Crystal  Symmetry  Theory  Result  expt.
Fe3P  I-4  r2SCAN  spin moment of Fe 2.67 μB  ordered moment 1.25 μB (for Fe, neutron diffraction)
D03 Fe3Si  -  rev-vdW-DF2  spin moment of Fe 2.51 μB  ordered moment 1.2 μB (for Fe)
hexagonal FeGe  P6/mmm  B3LYP  spin moment of Fe 2.85 μB  ordered moment 1.7 μB (hexagonal, for Fe, neutron diffraction)
jamesonite FePb4S14Sb6  -  PBE  spin moment of Fe 3.12 μB  -
Fe2GaMn  Fm-3m  HSEsol  spin moment of Fe 3.05 μB; spin moment of Mn 3.96 μB  -